DFT results

When half-Heusler SnIrTa is calculated with PBE0, the calculated minimum direct band gap is 3.00 eV and the density is 13.86 g/cm³. Experiment gives SnIrTa (F-43m) a smallest direct gap of 2.4 eV (powder, diffuse reflectance).

When PtRb2 [No. 225] is calculated with HSE06, the calculated minimum direct band gap is 2.34 eV and the density is 4.81 g/cm³.

We ran HSE06 on AuAg4SbTe4 [No. 36] and found that its calculated minimum direct band gap is 0.48 eV.

We ran HSEsol on MgCsSb [No. 194] and found that its calculated minimum direct band gap is 1.43 eV, its density is 3.90 g/cm³ and its energy above the lowest-energy combination of other phases is 138 meV/atom.

We ran HSE06 on paraelectric antimony sulphoiodide and found that its calculated minimum direct band gap is 2.42 eV. Experiment gives it a smallest direct gap of 1.88 eV (paraelectric, along c, 298 K, E parallel to c, absorption edge).

We ran HSE06 on Ba2NCl [No. 166] and found that its calculated minimum direct band gap is 1.94 eV and its density is 4.85 g/cm³.

When ordered Hf0.5Zr0.5Br2F [No. 10] is calculated with HSE06, the calculated minimum direct band gap is 1.31 eV.

We ran HSE06 on MgTeSe [P213] and found that its calculated minimum direct band gap is 2.27 eV.

When trifluorosilane [No. 12] is calculated with HSE06, the calculated minimum direct band gap is 9.97 eV.

We ran PBE0 on Bi2RbF7 [No. 35] and found that its calculated minimum direct band gap is 6.36 eV and its density is 5.65 g/cm³.

When ThAc2O4Te [No. 123] is calculated with r2SCAN, the calculated minimum direct band gap is 2.70 eV.

We ran HSE06 on Hg3Cl2 [No. 139] and found that its calculated minimum direct band gap is 2.44 eV.